formula; space group; theory; result; observed
HgPo; Fm-3m; r²SCAN+rVV10; "rigidity modulus 16.7 GPa; Young's modulus E 45.5 GPa; Poisson ratio 0.36; crystallographic density D_x 11.4 g/cm^3; bulk modulus 54.0 GPa; universal anisotropy factor A_U 1.1"; density 11.1 g/cm³ (halite type)
Zr6RuSb2; No. 189; r²SCAN; "rigidity modulus 60.7 GPa; Young's modulus E 156 GPa; Poisson ratio 0.29; crystallographic density D_x 7.56 g/cm^3; bulk modulus 122 GPa; universal anisotropy factor A_U 0.11"; -
TiTe; I41md; r²SCAN; "rigidity modulus 59.4 GPa; Young's modulus E 148 GPa; Poisson ratio 0.24; crystallographic density D_x 6.87 g/cm^3; bulk modulus 95.5 GPa; universal anisotropy factor A_U 0.33"; -
LaHg2; No. 191; r²SCAN; "rigidity modulus 25.0 GPa; Young's modulus E 65.5 GPa; Poisson ratio 0.31; crystallographic density D_x 11.3 g/cm^3; bulk modulus 51.3 GPa; universal anisotropy factor A_U 1.2"; -
Pt2InTe3; No. 164; r²SCAN+rVV10; "rigidity modulus 28.9 GPa; Young's modulus E 73.9 GPa; Poisson ratio 0.28; crystallographic density D_x 9.91 g/cm^3; bulk modulus 52.3 GPa; universal anisotropy factor A_U 1.5"; -
Mg5In6Ga; No. 71; r²SCAN; "rigidity modulus 17.3 GPa; Young's modulus E 46.3 GPa; Poisson ratio 0.34; crystallographic density D_x 5.40 g/cm^3; bulk modulus 47.7 GPa; universal anisotropy factor A_U 0.15"; -
Ti3MoC4; No. 139; r²SCAN; "rigidity modulus 216 GPa; Young's modulus E 519 GPa; Poisson ratio 0.20; crystallographic density D_x 5.91 g/cm^3; bulk modulus 290 GPa; universal anisotropy factor A_U 0.03"; -
ScSi4B18C; No. 12; r²SCAN; "rigidity modulus 154 GPa; Young's modulus E 361 GPa; Poisson ratio 0.17; crystallographic density D_x 2.63 g/cm^3; bulk modulus 184 GPa; universal anisotropy factor A_U 0.21"; -
YZnF5; C2/c; r²SCAN; "rigidity modulus 35.0 GPa; Young's modulus E 93.7 GPa; Poisson ratio 0.34; crystallographic density D_x 4.08 g/cm^3; bulk modulus 96.4 GPa; universal anisotropy factor A_U 3.1"; -
KSrCuH4; No. 11; r²SCAN; "rigidity modulus 12.3 GPa; Young's modulus E 31.3 GPa; Poisson ratio 0.27; crystallographic density D_x 2.84 g/cm^3; bulk modulus 21.8 GPa; universal anisotropy factor A_U 1.5"; -
VMnRu2; No. 225; r²SCAN; "rigidity modulus 111 GPa; Young's modulus E 288 GPa; Poisson ratio 0.30; crystallographic density D_x 9.53 g/cm^3; bulk modulus 239 GPa; universal anisotropy factor A_U 0.39"; -
thorium oxyselenide; No. 129; r²SCAN+rVV10; "rigidity modulus 67 GPa; Young's modulus E 171 GPa"; -
Na2ZrTe3; No. 12; r²SCAN; "rigidity modulus 18 GPa; Young's modulus E 45 GPa"; -
Al7Se10; No. 155; r²SCAN+rVV10; "rigidity modulus 20.5 GPa; Young's modulus E 49.4 GPa; Poisson ratio 0.20; crystallographic density D_x 3.78 g/cm^3; bulk modulus 27.1 GPa; universal anisotropy factor A_U 0.15"; -
La2MgSnN; No. 123; r²SCAN; "rigidity modulus 46.7 GPa; Young's modulus E 116 GPa; Poisson ratio 0.24; crystallographic density D_x 6.06 g/cm^3; bulk modulus 73.9 GPa; universal anisotropy factor A_U 0.71"; -
SrIrPdAl5; No. 44; r²SCAN; "rigidity modulus 44.9 GPa; Young's modulus E 113 GPa; Poisson ratio 0.26; crystallographic density D_x 5.72 g/cm^3; bulk modulus 78.7 GPa; universal anisotropy factor A_U 0.24"; -
Sc5PdAl4; P4/mmm; r²SCAN; "rigidity modulus 45.0 GPa; Young's modulus E 115 GPa; Poisson ratio 0.28; crystallographic density D_x 3.85 g/cm^3; bulk modulus 88.1 GPa; universal anisotropy factor A_U 3.0"; -
YNi2Ga; Pnma; r²SCAN+rVV10; "rigidity modulus 38 GPa; Young's modulus E 104 GPa"; -
Al6TeO12; No. 148; r²SCAN; "rigidity modulus 123 GPa; Young's modulus E 315 GPa"; -
Ta2MoMn; Pmma; r²SCAN; "rigidity modulus 106 GPa; Young's modulus E 277 GPa; Poisson ratio 0.31; crystallographic density D_x 13.8 g/cm^3; bulk modulus 244 GPa; universal anisotropy factor A_U 0.31"; -
La2W3O12; C2/c; r²SCAN; "rigidity modulus 30.1 GPa; Young's modulus E 77.9 GPa; Poisson ratio 0.29; crystallographic density D_x 6.56 g/cm^3; bulk modulus 62.4 GPa; universal anisotropy factor A_U 0.54"; density 6570 kg/m³, bulk modulus 63.4 GPa (powder, diamond-anvil-cell XRD to 6 GPa)
Mn2Bi3; No. 167; r²SCAN; "rigidity modulus 15.1 GPa; Young's modulus E 41.1 GPa; Poisson ratio 0.36; crystallographic density D_x 9.22 g/cm^3; bulk modulus 48.5 GPa; universal anisotropy factor A_U 0.19"; -
V2MoMnB4; No. 25; r²SCAN; "rigidity modulus 218 GPa; Young's modulus E 514 GPa; Poisson ratio 0.18; crystallographic density D_x 6.64 g/cm^3; bulk modulus 267 GPa; universal anisotropy factor A_U 0.07"; -
BaMg2N2; P-3m1; r²SCAN+rVV10; "rigidity modulus 64 GPa; Young's modulus E 157 GPa"; -
CuTe2Cl; No. 14; r²SCAN+rVV10; "rigidity modulus 12.7 GPa; Young's modulus E 32.1 GPa; Poisson ratio 0.26; crystallographic density D_x 5.40 g/cm^3; bulk modulus 21.0 GPa; universal anisotropy factor A_U 1.6"; -
MgPd6Au; P4/mmm; r²SCAN; "rigidity modulus 46.1 GPa; Young's modulus E 126 GPa; Poisson ratio 0.37; crystallographic density D_x 11.6 g/cm^3; bulk modulus 161 GPa; universal anisotropy factor A_U 1.5"; -
ScCrO3; R3c; r²SCAN; "rigidity modulus 98 GPa; Young's modulus E 253 GPa"; -
Fe2(NH3)10OCl4·8NH3; No. 2; r²SCAN+U+rVV10; "rigidity modulus 5.8 GPa; Young's modulus E 15.4 GPa; Poisson ratio 0.33; crystallographic density D_x 1.35 g/cm^3; bulk modulus 14.4 GPa; universal anisotropy factor A_U 0.68"; -
IrPtSn2; No. 164; r²SCAN; "rigidity modulus 56.3 GPa; Young's modulus E 151 GPa; Poisson ratio 0.34; crystallographic density D_x 13.1 g/cm^3; bulk modulus 157 GPa; universal anisotropy factor A_U 1.5"; -
LiFe3Pd4Al8; R-3m; r²SCAN; "rigidity modulus 76 GPa; Young's modulus E 191 GPa"; -
CuTaF6; No. 148; r²SCAN; "rigidity modulus 9.0 GPa; Young's modulus E 22.7 GPa; Poisson ratio 0.26; crystallographic density D_x 5.32 g/cm^3; bulk modulus 14.7 GPa; universal anisotropy factor A_U 1.8"; -
MgIrPtB; No. 38; r²SCAN; "rigidity modulus 99.0 GPa; Young's modulus E 254 GPa; Poisson ratio 0.28; crystallographic density D_x 13.3 g/cm^3; bulk modulus 193 GPa; universal anisotropy factor A_U 0.69"; -